Calculated properties

Within PBEsol+DMFT, the hafnium titanium vanadium selenide HfTiVSe$_{6}$ (No. 8) is found to have an electronic heat capacity coefficient γ of 32.670 mJ/(mol K²).
Tl5NpSe4 (C2/m) was studied in r2SCAN+rVV10, where its energy above hull equals 18 meV/atom, its cohesive energy equals 3.53 eV/atom, its states at Fermi level equals 0.15 per eV per atom, its unenhanced Sommerfeld coefficient equals 3.5 mJ/(mol K²), its density equals 8.48 g/cm³ and its formation energy with spin-orbit coupling equals -0.706 eV/atom.
Within r²SCAN, Y3Ni4Si4 (Immm) is found to have an energy above hull of 0.0 meV/atom, a cohesive energy of 5.37 eV/atom, a states at Fermi level of 0.61 per eV per atom, an unenhanced Sommerfeld coefficient of 15.7 mJ/(mol K²) and a density of 5.61 g/cm³.
Within r²SCAN, Mg$_{5}$In$_{12}$Sn$_{2}$ intermetallic (No. 12) is found to have a cohesive energy of 2.33 eV/atom, a states at Fermi level of 0.40 per eV per atom, an unenhanced Sommerfeld coefficient of 18.1 mJ/(mol K²), a density of 6.02 g/cm³ and a formation energy with spin-orbit coupling of -0.023 eV/atom.
La$_{3}$C$_{3}$Cl$_{2}$ (No. 14) was studied in r²SCAN, where its energy above hull equals 0.0 meV/atom, its cohesive energy equals 5.95 eV/atom, its states at Fermi level equals 0.32 per eV per atom, its unenhanced Sommerfeld coefficient equals 6.00 mJ/(mol K²) and its density equals 5.10 g/cm³.
HfTiMo intermetallic (No. 38) was studied in r²SCAN, where its energy above hull equals 51 meV/atom, its cohesive energy equals 5.60 eV/atom, its states at Fermi level equals 1.20 per eV per atom, its unenhanced Sommerfeld coefficient equals 8.49 mJ/(mol K²), its density equals 9.80 g/cm³ and its formation energy with spin-orbit coupling equals -0.044 eV/atom.
GaAlTe2 (P-6m2) was studied in first-order quasi-harmonic phonons in HSE06+D3 (with r2SCAN's k-mesh correction) (remark: relaxed again to a c axis 11% shorter than its try's), where its mean linear thermal expansion at 300 K by HSE06 equals 8.1 10⁻⁶/K, its mean Grüneisen parameter at 300 K by HSE06 equals 0.53, its heat capacity at constant pressure at 300 K by HSE06 equals 93.6 J/(mol K) and its thermal pressure coefficient at 300 K by HSE06 equals 0.71 MPa/K.
Mg$_{2}$SiO$_{4}$ (No. 164) was studied in r²SCAN, where its vibrational entropy (50 K) equals 2.1 J/(mol K), its vibrational entropy (100 K) equals 13.3 J/(mol K), its vibrational entropy (200 K) equals 53.2 J/(mol K), its vibrational entropy (298 K) equals 93.1 J/(mol K), its vibrational entropy (600 K) equals 189.7 J/(mol K) and its vibrational entropy (1000 K) equals 272.3 J/(mol K). Measurements on Mg2SiO4 (forsterite, Pnma) find a standard entropy of 95.14 J/(mol K) (298 K).
the nickel boride Ni$_{2}$B (No. 140) was studied in r2SCAN, harmonic, where its ratio of the lowest phonon gap's upper edge to its lower (1 if there is no gap) by r2SCAN equals 1.1, its zero-point energy by r2SCAN equals 56.9 meV per atom, its vibrational entropy at 298 K by r2SCAN equals 61.5 J/(mol K) and its harmonic heat capacity per volume at 298 K by r2SCAN equals 3.99 MJ/(m³·K). As measured, it has a standard entropy of 66.3 J/(mol K) (tetragonal, 298 K).
the cobalt zinc gallium nitride Co$_{4}$ZnGaN$_{2}$ (No. 187) was studied in PBEsol+DMFT, where its electronic heat capacity coefficient γ equals 13.312 mJ/(mol K²).
Within r²SCAN, the palladium selenide Pd$_{2}$Se$_{3}$ (No. 12) is found to have an energy above hull of 74 meV/atom, a cohesive energy of 3.43 eV/atom, a states at Fermi level of 0.55 per eV per atom, an unenhanced Sommerfeld coefficient of 6.50 mJ/(mol K²) and a density of 6.91 g/cm³.
Within r²SCAN, the zirconium rhenium silicide ZrReSi (No. 189) is found to have an energy above hull of 0.0 meV/atom, a cohesive energy of 6.80 eV/atom, a states at Fermi level of 0.24 per eV per atom, an unenhanced Sommerfeld coefficient of 1.71 mJ/(mol K²), a density of 10.56 g/cm³ and a formation energy with spin-orbit coupling of -0.812 eV/atom.
GeSi$_{3}$ (No. 164) was studied in GGA-PBEsol, where its lowest optical phonon at the zone centre (negative if imaginary) equals 65.37 cm⁻¹, its mean linear thermal expansion coefficient at 300 K equals 2.865 10⁻⁶/K, its thermal expansion coefficient across the c axis at 300 K equals 2.686 10⁻⁶/K, its thermal expansion coefficient along the c axis at 300 K equals 3.225 10⁻⁶/K, its mean Grüneisen parameter at 300 K equals 0.450 and its heat capacity at constant pressure at 300 K equals 83.24 J/(mol K).
Within r²SCAN, Ca$_{8}$P$_{5}$Se (No. 82) is found to have an energy above hull of 32 meV/atom, a cohesive energy of 4.03 eV/atom, a states at Fermi level of 0.48 per eV per atom, an unenhanced Sommerfeld coefficient of 15.8 mJ/(mol K²) and a density of 2.76 g/cm³.
Within PBEsol+DMFT, Hf3Nb2C4 (C2/m) is found to have an electronic heat capacity coefficient γ of 6.444 mJ/(mol K²).
ZrCoBC (No. 129) was studied in r²SCAN, where its energy above hull equals 17 meV/atom, its cohesive energy equals 6.69 eV/atom, its states at Fermi level equals 0.23 per eV per atom, its unenhanced Sommerfeld coefficient equals 2.20 mJ/(mol K²) and its density equals 6.81 g/cm³.
the cesium phosphide CsP$_{7}$ (No. 57) was studied in r2SCAN+rVV10, where its isochoric heat capacity (50 K) equals 53.6 J/(mol K), its isochoric heat capacity (100 K) equals 91.2 J/(mol K), its isochoric heat capacity (200 K) equals 145.6 J/(mol K), its isochoric heat capacity (298 K) equals 170.4 J/(mol K), its isochoric heat capacity (600 K) equals 191.2 J/(mol K) and its isochoric heat capacity (1000 K) equals 196.8 J/(mol K).
Co$_{5}$Ni$_{2}$ intermetallic (No. 12) was studied in PBEsol+DMFT, where its electronic heat capacity coefficient γ equals 109.55 mJ/(mol K²).
Within r²SCAN, the strontium copper zirconium sulfide Sr$_{2}$CuZrS$_{5}$ (No. 36) is found to have an energy above hull of 44 meV/atom, a cohesive energy of 4.84 eV/atom, a states at Fermi level of 0.35 per eV per atom, an unenhanced Sommerfeld coefficient of 7.47 mJ/(mol K²) and a density of 4.05 g/cm³.
the barium tin germanide Ba$_{8}$SnGe$_{2}$ (No. 12) was studied in r²SCAN, where its energy above hull equals 87 meV/atom, its cohesive energy equals 2.95 eV/atom, its states at Fermi level equals 0.38 per eV per atom, its unenhanced Sommerfeld coefficient equals 9.9 mJ/(mol K²), its density equals 4.65 g/cm³ and its formation energy with spin-orbit coupling equals -0.472 eV/atom.
K$_{4}$SnTe$_{2}$Se$_{2}$ (No. 62) was studied in r2SCAN+rVV10, where its vibrational entropy (50 K) equals 83.7 J/(mol K), its vibrational entropy (100 K) equals 190.8 J/(mol K), its vibrational entropy (200 K) equals 330.3 J/(mol K), its vibrational entropy (298 K) equals 415.8 J/(mol K), its vibrational entropy (600 K) equals 570.6 J/(mol K) and its vibrational entropy (1000 K) equals 684.9 J/(mol K).
rhombohedral LaNiO$_{3}$ (uniaxial ε_[1$\bar{1}$00] = +2.4%, ε$_{⊥}$ = 0) was studied in PBEsol+DMFT, where its electronic heat capacity coefficient γ equals 10.280 mJ/(mol K²). In experiments on LaNiO3 (R-3c), the Sommerfeld coefficient is 11.7 mJ/(mol K²) (on a single crystal).
Within PBEsol+DMFT, LaLu$_{2}$Co$_{2}$B$_{2}$O$_{3}$ (No. 139) (using the LaY$_{2}$Co$_{2}$B$_{2}$O$_{3}$ cell parameters) is found to have an electronic heat capacity coefficient γ of 6.82 mJ/(mol K²).
Ta$_{2}$AuZn intermetallic (No. 35) was studied in r²SCAN, where its energy above hull equals 79 meV/atom, its cohesive energy equals 5.29 eV/atom, its states at Fermi level equals 0.59 per eV per atom, its unenhanced Sommerfeld coefficient equals 5.56 mJ/(mol K²), its density equals 15.45 g/cm³ and its formation energy with spin-orbit coupling equals -0.102 eV/atom.
Ba2AuTe2F2 (P-4m2, no. 115) was studied in r2SCAN+rVV10, where its energy above hull equals 57 meV/atom, its cohesive energy equals 4.54 eV/atom, its states at Fermi level equals 0.42 per eV per atom, its unenhanced Sommerfeld coefficient equals 7.00 mJ/(mol K²), its density equals 6.95 g/cm³ and its formation energy with spin-orbit coupling equals -2.401 eV/atom.
Co$_{3}$Ni intermetallic (No. 187) was studied in PBEsol+DMFT, where its electronic heat capacity coefficient γ equals 53.68 mJ/(mol K²).
Within r2SCAN+U, the nickel platinum oxide NiPtO$_{4}$ (No. 65) is found to have a vibrational entropy (50 K) of 4.2 J/(mol K), a vibrational entropy (100 K) of 20.4 J/(mol K), a vibrational entropy (200 K) of 61.8 J/(mol K), a vibrational entropy (298 K) of 99.6 J/(mol K), a vibrational entropy (600 K) of 186.6 J/(mol K) and a vibrational entropy (1000 K) of 258.6 J/(mol K).
Within r²SCAN, AgAu$_{7}$In$_{2}$Bi$_{2}$ intermetallic (No. 12) is found to have an energy above hull of 84 meV/atom, a cohesive energy of 3.05 eV/atom, a states at Fermi level of 0.38 per eV per atom, an unenhanced Sommerfeld coefficient of 10.8 mJ/(mol K²), a density of 13.33 g/cm³ and a formation energy with spin-orbit coupling of -0.033 eV/atom.
Ti$_{4}$AuGa$_{3}$ intermetallic (No. 123) was studied in PBEsol+DMFT, where its electronic heat capacity coefficient γ equals 21.752 mJ/(mol K²).
Within r²SCAN, YAlO$_{2}$S (No. 99) is found to have a vibrational entropy (50 K) of 3.0 J/(mol K), a vibrational entropy (100 K) of 17.0 J/(mol K), a vibrational entropy (200 K) of 55.0 J/(mol K), a vibrational entropy (298 K) of 89.5 J/(mol K), a vibrational entropy (600 K) of 165.0 J/(mol K) and a vibrational entropy (1000 K) of 226.0 J/(mol K).
MgNiIr (Imma) was studied in r²SCAN, where its energy above hull equals 15 meV/atom, its cohesive energy equals 4.77 eV/atom, its states at Fermi level equals 0.68 per eV per atom, its unenhanced Sommerfeld coefficient equals 4.80 mJ/(mol K²), its density equals 10.54 g/cm³ and its formation energy with spin-orbit coupling equals -0.281 eV/atom.
Ca$_{4}$Pd$_{3}$Au intermetallic (No. 25) was studied in r²SCAN, where its energy above hull equals 0.0 meV/atom, its cohesive energy equals 3.74 eV/atom, its states at Fermi level equals 0.35 per eV per atom, its unenhanced Sommerfeld coefficient equals 6.56 mJ/(mol K²), its density equals 5.92 g/cm³ and its formation energy with spin-orbit coupling equals -0.728 eV/atom.